Computed values

silver(I) tricyanomethanide (space group Ima2) by r2SCAN+rVV10 => mean Bader charge on silver atoms 0.75 e, mean Bader charge on carbon atoms 0.81 e, mean Bader charge on nitrogen atoms -1.33 e
η′-Cu6Sn5(100)/cubic HfO2(110) junction by r2SCAN+rVV10 => minimum distance across the interface d_min 1.91 Å, dipole potential step across the interface 1.14 eV
TaTi2C (space group Cmmm) by PBEsol => unit-cell parameter a 4.420 Å, cell parameter along the b axis 8.534 Å, cell length c 2.977 Å, volumetric mass density 8.537 g cm⁻³, average nearest-neighbor distance 2.098 Å
Sc3Ga2N5(010) slab (space group Immm), 8.9 Å film by r2SCAN+SOC => surface EA 2.96 eV
Ce3Si2S8Br (space group C2/c) by r2SCAN => me* (DOS) 28 mₑ, NC (300 K) 3.7e+21 cm⁻³, energy separation to the next conduction band of the same spin 0.00 eV, energy of the opposite-spin conduction band minimum above the CBM 0.03 eV, density-of-states mass md* for holes 25 mₑ, effective valence band density of states (300 K) 3.1e+21 cm⁻³
AlRhF6 (space group R32) by r2SCAN => bulk modulus B 60 GPa
Pt8Al21 (space group I41/a) by r2SCAN => unit-cell parameter a 12.96 Å, cell length c 10.69 Å; vs experiment: a = 12.961, c = 10.676 Å (powder X-ray diffraction)
HfAgSi2 (space group P4/nmm) by HSE06 (remark: without LO-TO splitting) => highest phonon wavenumber at q = 0 (without LO–TO splitting) 310 cm-1
MoMnCo2 (space group P4/mmm) by r2SCAN => L* 80, a* value -1, CIELAB b* -3, CIELAB chroma 3
Ca3CuAl3Sn2 (space group P-62m) by r2SCAN (remark: metallic, and in good metals electrons carry most of the heat) => κe (Wiedemann–Franz, 300 K) 21 W/m-K, B/G ratio 1.35, P-wave velocity VP 5.26 km s⁻¹, transverse acoustic velocity 3.21 km s⁻¹, mean acoustic wave velocity 3.55 km s⁻¹, Debye temperature 373 K, minimal lattice thermal conductivity (k_min) 0.81 W/m-K
TbSnGe (space group Cmcm), Ge/Sn site exchange, charge: 0 by r2SCAN => formation energy of a close antisite pair 0.34 eV
ZrNiSi (space group Pnma) by r2SCAN => elongation of the equilibrium morphology 1.05, degree of flatness of the equilibrium particle shape 1.05, area fraction of the dominant facet family in the Wulff shape 22 %, ⟨γ⟩_Wulff 2.18 J m⁻², formation energy ΔEf for a 5 nm crystallite -0.681 eV atom⁻¹, particle sphericity from the Wulff construction 0.95
Ta2NiSi2 (space group Immm) by r2SCAN+rVV10 => ΔEf -0.71 eV atom⁻¹
Cs2NaCrF6 (space group Fm-3m), neutral vacant chromium site (Va_{Cr}), 40-atom cell by r2SCAN+rVV10 => total spin magnetic moment of the cell 6 Bohr magnetons, largest single-site spin moment (m_max) 1.889 Bohr magnetons
rutile GeO2 (space group P42/mnm) by B3LYP => theoretical Eg (direct) 3.65 eV, volumetric mass density 6.08 g cm⁻³, energy above the convex hull of competing phases 76 meV atom⁻¹; vs experiment: band gap = 4.68 eV (rutile), density = 6.279 g/cm³ (rutile structure, 298 K)
L12 CuAu3(110) on cubic SiGe(110) by r2SCAN+rVV10 with HSE06 band edges (remark: this method failed a lab check: a barrier's change between two metals on one substrate) => ΦBn 0.865 eV, ΦBp 0.143 eV